Simulation summary

r2SCAN+rVV10, for one domain at 0 K run on Ba2CaBr6 (space group P-62m) finished: abs(d_33) = 0.0 pC/N
GGA-PBEsol run on ReSi (space group P213) finished: bulk modulus = 274 GPa
r2SCAN+rVV10 run on VFeNi6 (space group P4/mmm) finished: calculated density = 8.87 g/cm³, energy relative to the most stable decomposition products = 38 meV per atom, atomisation energy per atom = 5.06 eV atom⁻¹, density of states at the Fermi level = 0.40 per eV per atom
GGA-PBEsol run on indium monochloride (space group Fm-3m) finished: hole effective mass (harmonic mean over directions) = 0.271 m₀
r2SCAN meta-GGA run on ScZr3S6 (space group C2/m) finished: solar absorptance of a flat surface = 61 %, T_vis (daylight, 200 nm thick film) = 3 %
r2SCAN meta-GGA run on Li7Al12 (space group F-43m) finished: calculated density = 1.71 g/cm³, atomisation energy per atom = 2.80 eV atom⁻¹, density of states at the Fermi level = 0.49 per eV per atom
r2SCAN meta-GGA run on ScPtSn (space group P-62m) finished: magnetic moment per atom = 0.0 μB/atom
PET-OMAD-S (machine-learned potential) run on Cd2ZnS3 (space group P3m1) (remark: without LO-TO splitting) finished: highest-frequency Γ mode without LO–TO splitting = 323 cm-1
GGA-PBEsol run on BeHgZnTe3 (space group P3m1) (remark: without LO-TO splitting) finished: highest-frequency Γ mode without LO–TO splitting = 460 cm-1
r2SCAN+rVV10 run on RbTl3SnTe4 (space group P-43n) finished: calculated density = 6.22 g/cm³, energy relative to the most stable decomposition products = 54 meV per atom, atomisation energy per atom = 2.83 eV atom⁻¹
r2SCAN+rVV10 run on terlinguaite (Hg2OCl) finished: magnetic moment per atom = 0.0 μB/atom
r2SCAN meta-GGA run on Sr2Re2O3N3 (space group R-3m) finished: ΔH_f = -1.6 eV atom⁻¹
r2SCAN meta-GGA run on Fe3AsO6 (space group P1) finished: theoretical band gap = 0.4 eV
GGA-PBEsol run on Tl (space group P63/mmc), at 2 GPa finished: volume = 27 A^3/atom; vs observed: Tl (P63/mmc) at ambient pressure: volume 28.57 Å³/atom (297 K, diffraction)
r2SCAN meta-GGA run on perovskite CeLuO3 (remark: the magnetic order is undecided) finished: magnetic moment per atom = 0.2 μB/atom
r2SCAN meta-GGA run on NiCu2Zn (space group P4/mmm) finished: volume = 12 A^3/atom; vs observed: volume 12.01 Å³/atom (diffraction)
PET-OMAD-S (machine-learned potential) run on ordered Ge0.25Si0.75 (space group R3m) finished: bulk modulus = 82 GPa
r2SCAN meta-GGA run on tetratin triphosphide (space group R-3m) finished: room-temperature resistivity = 23 uOhm cm
HSE06+D3 run on CdIn2Te2O10 (space group P42/mnm) finished: theoretical minimum direct energy gap = 2.41 eV, calculated density = 6.88 g/cm³, energy relative to the most stable decomposition products = 54 meV per atom
r2SCAN meta-GGA run on Pt5SnP (space group P4/mmm), (112) slab finished: vacuum work function = 5.1 eV
DFT-LDA run on rock-salt HfN (space group Fm-3m), at 5 GPa finished: volume = 11 A^3/atom; vs observed: HfN (Fm-3m) at ambient pressure: volume 11.53 Å³/atom (diffraction)
HSE06@PBE run on dolomite CaMgC2O6 (space group R-3) finished: theoretical band gap = 7.3 eV
PBE+U run on Li3Fe2O5 (space group C2/m) finished: ΔH_f = -1.9 eV atom⁻¹
r2SCAN+rVV10 run on ZrAuGa (space group P-6m2) finished: calculated density = 10.81 g/cm³, energy relative to the most stable decomposition products = -32 meV per atom, atomisation energy per atom = 4.93 eV atom⁻¹, density of states at the Fermi level = 0.30 per eV per atom